Computed values

With DFT-r2SCAN, we obtain for Sr<sub>2</sub>Ga<sub>3</sub>Ge (space group Pmm2) an average Bader charge of Sr of 1.37 e, an average Bader charge of Ga of -0.57 e and an average Bader charge of Ge of -1.05 e. With MACE-MPA-0 (machine-learned potential), we obtain for In6AlGaAs8 (space group Amm2) a formation energy per atom of -0.3 eV atom⁻¹. Calculations on LaAg3Si (space group I4mm) with DFT-HSE06 yield a calculated band gap of 0.0 eV. With DFT-r2SCAN, we obtain for BaCa2Mg3 (space group P4/mmm) a C<sub>11</sub> of 24.1 GPa, a C<sub>12</sub> of 22.0 GPa, a C<sub>13</sub> of 18.9 GPa, a C<sub>33</sub> of 29.2 GPa, a C<sub>44</sub> of 19.2 GPa and a C<sub>66</sub> of 24.5 GPa. With r2SCAN+rVV10, we obtain for C<sub>10</sub>H<sub>24</sub>Br<sub>3</sub>HgN (space group P-1) a mean Bader basin volume V<sub>Bader</sub> of N of 7.2 Å3, a mean Bader basin volume V<sub>Bader</sub> of H of 6.5 Å3, a mean Bader basin volume V<sub>Bader</sub> of Hg of 24.5 Å3, a mean Bader basin volume V<sub>Bader</sub> of C of 8.8 Å3 and a mean Bader basin volume V<sub>Bader</sub> of Br of 38.4 Å3. Calculations on SbS<sub>2</sub> (space group C2) (on the lattice of AsS2) with r2SCAN+D3(BJ) yield a calculated band gap of 1.0 eV. Calculations on ZnIn<sub>2</sub>SnN<sub>4</sub> (space group Pmn2<sub>1</sub>) with r2SCAN+rVV10 with the gap of HSE06, with independent particles yield an Im(ñ) of the film at 193 nm of 1.13 and a 193 nm refractive index (RI) of the film of 2.25. Calculations on HfO2 (space group Pca21) (+3.38% shear strain between [010] and [001]) with DFT-HSE06 yield a calculated band gap of 6.1 eV. Experimentally, unstrained HfO2 (phase not stated) has a band gap of 5.6 eV. With DFT-r2SCAN, we obtain for Ca<sub>2</sub>CuAu<sub>4</sub>Ga<sub>3</sub> (space group P-4m2) a ρλ along the worst axis of 20.2 ×10⁻¹⁶ Ω m². Calculations on Rb<sub>2</sub>PdHBr<sub>6</sub> (space group C2/m) with r2SCAN+rVV10 yield an EFG V<sub>zz</sub> (Rb) of 1.00 ×10²¹ V/m², a Rb quadrupolar asymmetry parameter η<sub>Q</sub> of 0.48, a size of the Rb NMR quadrupolar coupling C<sub>Q</sub> of 3.22 MHz, a position of the highest-frequency peak in the rubidium NQR spectrum of 1.67 MHz, an EFG V<sub>zz</sub> (H) of 0.84 ×10²¹ V/m² and a H quadrupolar asymmetry parameter η<sub>Q</sub> of 0.00. With DFT-r2SCAN, we obtain for AgCu<sub>2</sub>Sn<sub>2</sub> (space group P-6m2) (on the lattice of PdCu2Sn2) a density of electronic states g(E) within roughly 0.2 eV on either side of the Fermi level of 0.349 states/eV per atom, an isotropically averaged Drude plasma energy of 6.798 eV, an ω<sub>p</sub> (basal plane) of 7.124 eV, a Drude plasma energy ħω_p along the c axis of 6.096 eV, a directionally averaged resistivity–mean free path product of 10.69 10⁻¹⁶ Ω m² and a ρ<sub>0λ</sub> within the basal plane of 10.14 10⁻¹⁶ Ω m². With r2SCAN+rVV10 shifted to the HSE06 gap, we obtain for TlYCdCl6 (space group P-31c) a long-wavelength refractive index of 1.80, an electronic contribution to the dielectric constant of 3.25, a RI at 589 nm of 1.84, an optical birefringence (λ → ∞) of 0.007, a birefringence at a wavelength of 589 nm of 0.008 and a reciprocal dispersive power of 30. Calculations on BaAuSi<sub>3</sub> (space group I4mm) with DFT-r2SCAN yield a density of states at the Fermi level with spin-orbit coupling of 0.23 per eV per atom. Calculations on HfTi5 (space group Immm) with DFT-r2SCAN yield a small-sphere absorption in water over the 400–700 nm range of 12 μm²/μm³ and a small-sphere absorption in water over the 700–1350 nm range of 3.9 μm²/μm³. With r2SCAN+rVV10, we obtain for CuAlTeSe (space group Cc) a magnetization M of 0.0 Bohr magnetons per atom. With DFT-PBEsol, we obtain for Cu3Au-type MnNi<sub>3</sub> (+1% uniaxial strain along [001]) an average volume per atom of 11 A^3/atom. Experiment gives unstrained MnNi3 (Pm-3m) a volume of 11.60 Å³/atom (diffraction). With DFT-r2SCAN, we obtain for Zr2Ni2Si (space group C2/c) a ρλ along the worst axis of 18.1 ×10⁻¹⁶ Ω m². With HSE06 + spin-orbit coupling, we obtain for electrons as charge carriers in tetragonal CsN<sub>3</sub> a Seebeck coefficient S at T = 900 K and doping concentration 1e+18 cm⁻³ of -749 μV/K, a Seebeck coefficient S at T = 900 K and doping concentration 1e+19 cm⁻³ of -551 μV/K, a Seebeck coefficient S at T = 900 K and doping concentration 1e+20 cm⁻³ of -354 μV/K and a Seebeck coefficient S at T = 900 K and doping concentration 1e+21 cm⁻³ of -165 μV/K. With HSE06 + spin-orbit coupling, we obtain for Zn<sub>0.5</sub>Mg<sub>0.5</sub>S<sub>0.625</sub>Se<sub>0.375</sub>/ZnMgSe (Zn fraction 0.875), (001) orientation, at the in-plane lattice constant of GaAs a conduction band discontinuity ΔE<sub>c</sub> (positive if higher in the second layer) of -0.239 eV, a valence band discontinuity ΔE<sub>v</sub> (positive if higher in the first layer) of -0.672 eV, a calculated band gap of the first layer of 3.33 eV and a calculated band gap of the second layer of 2.42 eV. Calculations on ordered Sr<sub>1.5</sub>Ca<sub>0.5</sub>Sb (space group Immm) with r2SCAN+rVV10 yield a size of the Sb NMR quadrupolar coupling C<sub>Q</sub> of 46.4 MHz and a position of the highest-frequency peak in the antimony NQR spectrum of 13.3 MHz. Calculations on the (001) surface of Hf8Sn7O32N (space group Fmmm) with DFT-r2SCAN yield a surface energy of 0.6 J m⁻². Calculations on Ca<sub>3</sub>Cu<sub>4</sub>Al<sub>4</sub> (space group I-43m) with DFT-r2SCAN yield a reflectivity (450 nm) of 59 %, a reflectivity (550 nm) of 62 %, a reflectivity (633 nm) of 64 % and a reflectivity (650 nm) of 65 %. With Boltzmann equation in r2SCAN, we obtain for scheelite-type YAsO<sub>4</sub> (space group I4<sub>1</sub>/a) a r2SCAN BTE coherent share of κ<sub>lat</sub> at 300 K of 2.56 %, a r2SCAN Boltzmann-transport lattice thermal conductivity anisotropy (highest/lowest direction) at 300 K of 1.44, a minimum over directions of the lattice thermal conductivity κ<sub>l</sub> at 300 K from r2SCAN Boltzmann transport of 8.99 W m⁻¹ K⁻¹, a mean relative spectral width of the phonon modes at 300 K from Boltzmann transport theory at the r²SCAN level of 1.06 % and an average κ<sub>L</sub> at 300 K (BTE, r2SCAN) of 11.61 W m⁻¹ K⁻¹. Calculations on the (100) surface of TiCo2Al (space group Imm2) (9.2 Å film) with HISS (remark: doubtful: a missing or small moment may come from starting with too little spin, or none) yield a density of electronic states g(E) within roughly 0.2 eV on either side of the Fermi level of 0.414 states/eV per atom.